## LiV2O4 [Fd-3m, cubic], j: 0.32, double counting: following, kelvin: 600
PBEsol+DMFT at 600 K with J = 0.32 eV, paramagnetic results
paramagnetic DMFT band gap: 0.0 eV
m*/m_DFT from DMFT: 3.3
Sommerfeld coefficient γ per formula unit from DMFT: 124.6 mJ/(mol K²)
maximum persistent local moment μ_loc (one Cartesian component, paramagnetic DMFT): 1.0 μB
highest DMFT-calculated instantaneous local moment along the quantization axis: 1.65 μB
experimental value: LiV2O4 (spinel, Fd-3m): Sommerfeld coefficient 420 mJ/(mol K²)

## Zr3N [P63/mmc]
PET-OMAD, quasi-harmonic to first order, at constant pressure (on a structure that the potential relaxed and DFT didn't) results
heat capacity at constant pressure at 300 K by a learned potential: 88.0 J/(mol K)

## Ba2CuWO6 [I4/mmm, tetragonal]
harmonic phonons (r²SCAN, with PBE+U's Born charges) results
r2SCAN phonon entropy S_ph(298 K): 243 J/(mol K)
softest cell-doubling zone-boundary phonon in r2SCAN (imaginary frequencies given as negative): 64 cm-1
r2SCAN maximum zone-center phonon frequency without the nonanalytic correction: 820 cm-1
r2SCAN phonon frequency averaged over all modes: 301 cm-1
r2SCAN ZPE: 56.1 meV atom⁻¹
frequency of the leading phonon instability in r²SCAN (negative, 0 if no mode is unstable): 0 cm-1
experimental value: Ba2CuWO6 (I4/m): highest zone-centre phonon 836.5 cm⁻¹ (polycrystal, 295 K, Raman)

## rock-salt RbH [Fm-3m]
PET-OMAD-S (machine-learned potential) results
remark: doubtful
average linear CTE at 300 K: 31.74 10⁻⁶/K
Grüneisen γ(300 K): 1.067
C_p at 300 K: 39.94 J/(mol K)
standard entropy at 298.15 K: 64.96 J/(mol K)

## LiRh2Ge [Fm-3m, cubic]
PBEsol, harmonic results
ω_upper/ω_lower for the first phonon band gap (PBEsol, 1 if none): 1.07
phonon zero-point energy (ZPE) with the PBEsol functional: 45.8 meV atom⁻¹
vibrational entropy at 298 K (PBEsol): 103.2 J/(mol K)

## Ga3NP2 [P3m1, trigonal]
PET-OMAD-S (machine-learned potential) results
min. optical phonon freq. at Γ (imag. as negative): 67.14 cm-1
average linear CTE at 300 K: 6.839 10⁻⁶/K
linear thermal expansivity normal to the c-axis at 300 K: 8.743 10⁻⁶/K
linear thermal expansivity along c at 300 K: 3.030 10⁻⁶/K
Grüneisen γ(300 K): 0.952
C_p at 300 K: 127.80 J/(mol K)

## TlBi2 [Cmmm]
PBEsol with the coupling to phonons results
linear specific heat coefficient: 7.13 mJ/(mol K²)
experimental value: TlBi2 (P6/mmm): Sommerfeld coefficient 8.64 mJ/(mol K²) (below 4 K, by relaxation calorimetry, on a polycrystal)

## Li2CaRu3P3 [P4/nmm, tetragonal], element: Ru
PBEsol, harmonic results
ω_upper/ω_lower for the first phonon band gap (PBEsol, 1 if none): 1.15
phonon zero-point energy (ZPE) with the PBEsol functional: 46.9 meV atom⁻¹
vibrational entropy at 298 K (PBEsol): 221.4 J/(mol K)
PBEsol harmonic phonon heat capacity C_V at 298 K: 196.2 J/(mol K)
average Ru vibrational frequency (PBEsol): 195 cm-1
DFT-PBEsol per-axis ⟨u²⟩^(1/2) of Ru at T = 298 K: 0.089 Å

## Heusler HfPd2Al [Fm-3m]
PET-OMAD-S (machine-learned potential) results
min. optical phonon freq. at Γ (imag. as negative): 84.00 cm-1
average linear CTE at 300 K: 13.34 10⁻⁶/K
Grüneisen γ(300 K): 2.557
C_p at 300 K: 98.44 J/(mol K)
standard entropy at 298.15 K: 163.40 J/(mol K)
experimental value: linear thermal expansion coefficient 14 10⁻⁶/K (cubic Heusler, 293 to 723 K, high-temperature powder x-ray diffraction)

## HfGe [Fm-3m, cubic], element: Ge
PBEsol, harmonic, at constant volume results
PBEsol harmonic phonon heat capacity C_V at 298 K: 47.2 J/(mol K)

## YScB4 [Pmmm, orthorhombic]
DFT-PBEsol results
average linear CTE at 300 K: 5.938 10⁻⁶/K
Grüneisen γ(300 K): 1.244
C_p at 300 K: 104.22 J/(mol K)
standard entropy at 298.15 K: 79.92 J/(mol K)

## Y4PdIn12 [Im-3m, cubic]
PBEsol, quasi-harmonic to first order, at constant pressure, with the electrons' part, if any results
isobaric heat capacity C_p at 300 K (PBEsol): 428 J/(mol K)